Calculated properties

| Crystal | Space group | System | Theory | Remark | Result |
|---|---|---|---|---|---|
| Pt (001) on Ti-terminated orthorhombic perovskite-type CaTiO₃ (010) | - | - | r2SCAN+rVV10 | this method failed a lab check: a work of adhesion's change between two substrates | work of separation 1.42 J/m²; work of adhesion (at most twice the metal's surface energy) 1.42 J/m²; contact angle 116 degrees |
| trigonal Rb₂NaRhBr₆ | P3̄m1 | - | r2SCAN+rVV10 shifted to the HSE06 gap | - | refractive index at 589 nm (across c) 1.98; refractive index at 589 nm (along c) 1.94 |
| monoclinic BaAgI₃ | C2/m | - | r2SCAN+rVV10 | - | electron density of states mass 0.61 m_e; effective density of conduction states at 300 K 1.2e+19 per cm³; distance to the next conduction band 0.00 eV; hole mass 0.87 m_e; hole density of states mass 1.1 m_e; effective density of valence states at 300 K 3.1e+19 per cm³ |
| amorphous In84Zn16 oxide | - | - | r2SCAN+rVV10 | a learned potential made the glass | density 6.668 g/cm³; Young's modulus 102.246 GPa; mean coordination of the cations 5.317; mean bond length 2.135 Å; formation energy -1.731 eV/atom |
| Ca2MgO3 | P-3m1 | - | a hybrid's calculation of manganese's light (HSE06 ΔSCF on r2SCAN+U's structure, scaled to measurement) | - | energy of Mn²⁺'s emission 1.822 eV |
| orthorhombic Ba₄AsPO | Cmcm | - | r2SCAN+rVV10 | - | bulk over shear modulus 1.90; longitudinal sound speed 3.91 km/s; transverse sound speed 2.17 km/s; mean sound speed 2.42 km/s; Debye temperature 227 K; minimum lattice thermal conductivity 0.46 W/(m K) |
| orthorhombic La₂InTe | Cmcm | - | r²SCAN | - | shear modulus 28 GPa; Young's modulus 71 GPa |
| monoclinic Sr₂CoRuO₆ | C2/m | - | r2SCAN+U | - | field gradient Vzz (Sr) -1.97 ×10²¹ V/m²; field gradient's asymmetry (Sr) 0.71; quadrupole coupling size (Sr) 14.5 MHz; highest NQR line (Sr) 2.32 MHz; field gradient Vzz (Co) 11.9 ×10²¹ V/m²; field gradient's asymmetry (Co) 0.08 |
| monoclinic CaCoO₃ | P2₁/m | - | r2SCAN+U shifted to the HSE06 gap | - | calculated onset above band gap 0.03 eV; onset of direct absorption at 10 per μm 2.19 eV; direct absorption at 589 nm 0.00 per μm; efficiency of an ideal solar cell 0.5 μm thick by direct absorption 19.2 % |
| hexagonal GdCdGa | P6̄2m | - | r²SCAN | - | resistivity times mean free path along worst axis 238 ×10⁻¹⁶ Ω m² |
| non-crystalline Si₀.₈₇Ca₀.₁₃O₀.₄₇₈N₀.₉₂₈ | - | - | r2SCAN+rVV10 | a learned potential made the glass | mean Born charge (Ca) 2.41 e; mean Born charge (N) -2.30 e; mean Born charge (O) -1.96 e; mean Born charge (Si) 3.16 e |
| orthorhombic barium digermanide | Pnma | at 600 K | r²SCAN | - | lattice thermal conductivity (a) 0.50 W/(m K); lattice thermal conductivity (b) 0.62 W/(m K); lattice thermal conductivity (c) 0.57 W/(m K) |
| cubic HfTiIrPd | F4̄3m | - | r²SCAN | - | plasma frequency 4.60 eV; rms Fermi velocity 3.86 ×10⁵ m/s; resistivity times mean free path 9.30 ×10⁻¹⁶ Ω m² |
| YFePoO6 | P-31c | - | HSE06 | - | calculated least direct gap 2.94 eV; calculated band gap with spin-orbit coupling 2.83 eV |
| monoclinic Ge₂STe | Cm | +1.5% biaxial strain in the (100) plane | GGA-PBEsol | - | lattice constant a 7.053 Å; lattice constant b 4.040 Å; lattice constant c 6.901 Å; density 5.481 g/cm³; mean distance to the nearest neighbour 2.598 Å; shortest distance from Ge to its first shell of neighbours 2.487 Å |
| orthorhombic La₃Ni₃Zn(010) surface | Cmcm | terminated by 2 La over Ni | r²SCAN | - | tensile surface stress averaged over directions 2.2 N/m |
| rhombohedral Y₅Mn₃Sb₈ | R3̄m | - | PBEsol+DMFT | - | largest lasting moment of a d shell in the paramagnet 3.952 μB; largest instantaneous moment of a d shell 4.044 μB |
| hexagonal Fe₃SnGe₂ | P6/mmm | - | r²SCAN | - | volume 16 Å³/atom |
| monoclinic Sr₂YRhO₆ | P2₁/c | - | r²SCAN | - | site moments (Rh) 0.94 μB |
| tetragonal BaCdSbF | P4/nmm | - | r2SCAN+rVV10 shifted to the HSE06 gap | - | calculated onset above band gap 1.42 eV; onset of direct absorption at 10 per μm 2.67 eV; direct absorption at 589 nm 0.29 per μm; efficiency of an ideal solar cell 0.5 μm thick by direct absorption 5.7 % |
| orthorhombic PdAu₄Al(010) surface | Amm2 | 4.0 Å film | LDA | - | calculated band gap 0.0 eV |
| rhombohedral magnesium sulfide | R3m | Sc_{Mg}, site 3a at 0 0 0.22 | HSE06 | further charges may be stable | transition level above valence band (+1/0) 3.78 eV; transition level below conduction band (+1/0) 0.75 eV |
| trigonal CoAuIn₃ | P3m1 | at 3 GPa | r²SCAN | - | lattice constant a 4.471 Å; lattice constant c 5.492 Å; density 10.49 g/cm³; mean distance to the nearest neighbour 2.677 Å; shortest distance from In to its first shell of neighbours 2.623 Å; longest distance from In to its first shell of neighbours 3.027 Å |
| trigonal MgBe₂As₂ | P3̄m1 | - | r²SCAN | - | electron Frohlich coupling 0.524; electron polaron binding 21 meV; electron polaron mass 0.34 m_e; hole Frohlich coupling 0.684; hole polaron binding 28 meV; hole polaron mass 0.69 m_e |